Simulation summary

| Compound | Space group | System | measured | Theory | Remark | Result |
|---|---|---|---|---|---|---|
| β-CoH2O2 | - | isolated sheet, layer count 1 | - | r2SCAN+rVV10 | - | energy of cleavage 0.69 J m-2 |
| CoFePd4 | P4/mmm | - | - | r2SCAN | - | average Bader volume per Fe atom 10.6 Å3; average Bader volume per Co atom 10.8 Å3; average Bader volume per Pd atom 15.6 Å3 |
| Ca2Mg2Zn | C2/c | - | - | r2SCAN | - | DOS at EF 0.67 per eV per atom |
| AlIn2P3 | I-4m2 | - | - | HSE06 | - | κL along a at room temperature (HSE06, BTE) 40.27 W m-1 K-1; κph,b (300 K, HSE06 BTE) 40.27 W m-1 K-1; phonon thermal conductivity along c at room temperature from Boltzmann transport calculations with the HSE06 hybrid functional 28.08 W m-1 K-1; phonon mean-free-path at a normalised accumulated thermal conductivity of 0.5 at room temperature (Peierls–Boltzmann equation, HSE06) 593.5 nm; average lattice thermal conductivity without isotope scattering at room temperature from the Boltzmann transport equation using HSE06 36.31 W m-1 K-1; 4-phonon scattering normalised by total scattering for heat-transporting modes at room temperature (phonon Boltzmann equation, HSE06 hybrid DFT) 11.0 % |
| orthorhombic AlGaN2(010) [wurtzite (10-10)] with a tetragonal Ca2ZnN2(110) overlayer | - | - | - | r2SCAN+rVV10 with HSE06 band edges | - | hole barrier from Ca2ZnN2 into AlGaN2 0.40 eV; electron barrier from AlGaN2 into Ca2ZnN2 -2.39 eV |
| NTaTi3 | Pm-3m | - | - | r2SCAN | - | V/N 14.4 A^3/atom |
| Ca2Al2O5 | Ima2 | Cr on Al's site, site 4a at 0 0 0.49 | - | r2SCAN with HSE06 band edges | further charges may be stable | ZPL (e⁻ capture at q = +1) 3.81 eV; Franck–Condon shift for electron capture at charge +1 1.03 eV; avg. phonon energy (e⁻ capture at q = +1) 88 meV; lower bound on the electron–phonon coupling strength (Huang–Rhys S) for electron capture at defect charge +1 11.8; luminescence band maximum for radiative capture of an electron by the defect with charge +1 2.78 eV |
| InSr3Zn | Cmcm | - | - | r2SCAN | - | absorptive part of the interband relative permittivity at 0.5 eV 82; absorptive part of the interband relative permittivity at 0.75 eV 53; absorptive part of the interband relative permittivity at 1 eV 29; absorptive part of the interband relative permittivity at 1.25 eV 19; absorptive part of the interband relative permittivity at 1.5 eV 16; absorptive part of the interband relative permittivity at 2 eV 8.5 |
| V0.75Fe2.25Se4 | C2/m | random-alloy phase | - | r2SCAN | - | heat of formation -0.49 eV atom⁻¹ |
| B3Ca4LiN6 | Im-3m | CB electrons | - | r2SCAN with spin–orbit coupling | - | Seebeck coefficient S at T = 900 K and doping concentration 1e+18 cm⁻³ -528 μV K⁻¹; Seebeck coefficient S at T = 900 K and doping concentration 1e+19 cm⁻³ -332 μV K⁻¹; Seebeck coefficient S at T = 900 K and doping concentration 1e+20 cm⁻³ -152 μV K⁻¹ |
| C5H2S4 | P2_12_12_1 | - | - | r2SCAN+rVV10 | - | nearest-neighbour C–H distance 1.08 Å; closest C–C contact distance 1.37 Å; nearest-neighbour C–S distance 1.64 Å |
| Ba2Ir2SnSi | P4mm | - | - | r2SCAN+rVV10 | - | exfoliation energy (E_exf) 38.2 meV/Å^2; exfoliation energy E_exf 115 meV/atom; N(EF) of the monolayer 0.78 per eV per atom; electrostatic potential step across the monolayer 0.07 eV; single-layer total magnetization 0.87 μB per formula unit |
| rutile MgF2 | P42/mnm | O on F's site | - | DD-RSH-CAM | further charges may be stable | (2+/3+) thermodynamic transition level above the valence band edge 3.26 eV; (2+/3+) thermodynamic transition level below the conduction band edge 10.98 eV; (+/2+) thermodynamic transition level above the valence band edge 3.79 eV; (+/2+) thermodynamic transition level below the conduction band edge 10.45 eV; (0/+) thermodynamic transition level above the valence band edge 4.02 eV; (0/+) thermodynamic transition level below the conduction band edge 10.22 eV |
| GaN3Ra3 | P4/mmm | (100) surface | - | r2SCAN | - | E_surf 0.40 J m-2 |
| Sc2CF2 | P-3m1 | B on C's site | - | r2SCAN+rVV10 with HSE06 band edges | - | zero-phonon energy for hole capture at a centre of charge -1 1.09 eV; lattice relaxation energy for hole capture by the -1 charge state 0.58 eV; average vibrational quantum for hole capture by a center of charge -1 58 meV; lower bound on the Huang–Rhys factor S for hole capture in charge state -1 10.0; classical barrier for nonradiative hole capture in charge state -1 0.11 eV; emission peak energy for radiative hole capture in charge state -1 0.51 eV |
| BaSe3 | Cmcm | - | BaSe3 (P-421m): band gap = 1.6 eV (powder, optical absorption edge) | HSE06 | - | computed band-gap energy 1.07 eV |